Computed values

When NaAlSi (P4/nmm) is measured, the volume is 21.03 Å³/atom (diffraction). When NaAlSi (space group P6<sub>3</sub>/mmc) is calculated with revPBE0, the volume is 24 Å³ per atom.